Computed values

DFT (r2SCAN) predicts that KLiPO3F·H2O [P21/c] (remark: without LO-TO splitting) has a highest optical phonon frequency at Γ of 3462 cm-1. DFT (r2SCAN) gives Mg7In [Fm-3m] (remark: without LO-TO splitting) a highest optical phonon frequency at Γ of 265 cm-1. SevenNet-l3i5 (machine-learned potential) gives Mg2HgSSe2 [Cmc21] (remark: without LO-TO splitting) a highest optical phonon frequency at Γ of 317 cm-1. r2SCAN+U gives Co2(SeO3)F2 [Pnma] (remark: without LO-TO splitting) a highest optical phonon frequency at Γ of 831 cm-1. r2SCAN+U predicts that NaMnF3 [Pnma] (remark: without LO-TO splitting) has a highest optical phonon frequency at Γ of 468 cm-1. PET-OMat-S (machine-learned potential) predicts that ordered CdS0.25Se0.75 [R3m] (ε_biax = -2% in the (0001) plane) (remark: without LO-TO splitting) has a highest optical phonon frequency at Γ of 264 cm-1. DFT-PBEsol predicts that PdCuNiSn2 [P3m1] (remark: without LO-TO splitting) has a highest optical phonon frequency at Γ of 229 cm-1. r2SCAN+rVV10 predicts that SnGe2Br6 [C2/m] (remark: without LO-TO splitting) has a highest optical phonon frequency at Γ of 183 cm-1. hybrid DFT (HSE06) gives Cd3SbClI2 [Pm] (remark: without LO-TO splitting) a highest optical phonon frequency at Γ of 196 cm-1. DFT-PBEsol gives Ga3AlBAs5 [Imm2] (remark: without LO-TO splitting) a highest optical phonon frequency at Γ of 565 cm-1. DFT (r2SCAN) gives Na2La2Ti3O10 [I4/mmm] (remark: without LO-TO splitting) a highest optical phonon frequency at Γ of 914 cm-1. In the lab, it shows a highest zone-centre phonon of 902 cm⁻¹ (powder, Raman spectroscopy). PET-OMat-S (machine-learned potential) predicts that ScIrCoSn [F-43m] (remark: without LO-TO splitting) has a highest optical phonon frequency at Γ of 247 cm-1. PET-OMat-S (machine-learned potential) predicts that LaPtSi [I41md] (ε_biax = -0.5% in the (001) plane) (remark: without LO-TO splitting) has a highest optical phonon frequency at Γ of 316 cm-1. DFT (r2SCAN) predicts that RuNi2Cu [P-6m2] (remark: without LO-TO splitting) has a highest optical phonon frequency at Γ of 282 cm-1. DFT (r2SCAN) predicts that In2GaSb3 [Imm2] (remark: without LO-TO splitting) has a highest optical phonon frequency at Γ of 205 cm-1. DFT (r2SCAN) predicts that Tb2Ti2O5S2 [I4/mmm] (remark: without LO-TO splitting) has a highest optical phonon frequency at Γ of 884 cm-1. DFT-PBEsol predicts that Li3AuCl4 [R3m] (remark: without LO-TO splitting) has a highest optical phonon frequency at Γ of 417 cm-1. DFT-PBEsol gives RbKTl2In4Te4 [C2/m] (remark: without LO-TO splitting) a highest optical phonon frequency at Γ of 112 cm-1. MACE-MPA-0 (machine-learned potential) gives HgBiOTe [C2] (remark: without LO-TO splitting) a highest optical phonon frequency at Γ of 395 cm-1. SevenNet-0 (machine-learned potential) gives In4NPAs2 [P3m1] (ε_biax = +1.5% in the (10-10) plane) (remark: without LO-TO splitting) a highest optical phonon frequency at Γ of 452 cm-1. DFT-PBEsol gives MgCd2ZnTe4 [R3m] (remark: without LO-TO splitting) a highest optical phonon frequency at Γ of 266 cm-1. DFT (r2SCAN) gives V4NiPd [Cmmm] (+3% biaxial strain in the (001) plane, other dimensions held) (remark: without LO-TO splitting) a highest optical phonon frequency at Γ of 277 cm-1. r2SCAN+D3(BJ) gives Sr4Ti3O10 [I4/mmm] (ε_biax = +0.5% in the (001) plane) (remark: without LO-TO splitting) a highest optical phonon frequency at Γ of 754 cm-1. PET-OMAD-S+D3(BJ) (machine-learned potential) predicts that OsO2F4 [P61] (ε_biax = +0.5% in the (0001) plane) (remark: without LO-TO splitting) has a highest optical phonon frequency at Γ of 1007 cm-1.